When trigonal ZrTi2Te6 [P-31m, #162] is calculated with BEEF-vdW, the lowest zone-centre optic mode frequency (negative when imaginary) is 69.01 cm^-1.

We ran r²SCAN+rVV10 on the (10-10) surface of hexagonal BaAuAs [P63/mmc, #194] (AuAs termination above 2 Ba) and found that its mean of the two principal surface stresses (tension positive) is 0.1 N/m.

We ran r²SCAN+rVV10 on CdC2O2N2H6I2 [P-1] and found that its energy offset between the first and second valence bands is 0.59 eV.

When P6/mmm TaB2(10-11) on P63/mmc SrAgP(10-12) is calculated with r²SCAN+rVV10, the minimum atom–atom distance between film and substrate is 2.03 Å and the potential step due to the interface dipole is 1.40 eV.

When HfSn2GeO8 [Cmmm] is calculated with r2SCAN meta-GGA, the atomic volume is 11.5 Å³/atom.

When tetragonal CdInAlS4 [I-4, #82] is calculated with r²SCAN+rVV10, the atomic volume is 24.2 Å³/atom.

When monoclinic PdN4H12I8 [P21/m, #11] is calculated with r²SCAN+rVV10, the calculated bandgap energy is 1.45 eV.

When cubic Ca3MgO4 [Pm-3m, #221] is calculated with r2SCAN meta-GGA, the formation energy is -3.04 eV atom⁻¹.

When trigonal SrZn2Bi2 [P-3m1, #164] is calculated with r²SCAN+rVV10, the N(EF) is 0.052 per eV per atom.

We ran r2SCAN meta-GGA on tetragonal TiCuSiP [P4/nmm, #129] and found that its calculated bandgap energy is 0.00 eV.

When columbite calcium metaniobate is calculated with r2SCAN meta-GGA, the formation energy is -3.13 eV atom⁻¹. Experiment gives CaNb2O6 (Pbcn) a formation enthalpy of -2664 kJ/mol (powder, 298.15 K).

We ran r2SCAN meta-GGA on Ca2Ta2O7 [Cmcm] (at 20 GPa) and found that its lowest zone-centre optic mode frequency (negative when imaginary) is -207.1 cm^-1, its average ε∞ is 4.259 and its directionally averaged long-wavelength refractive index is 2.064.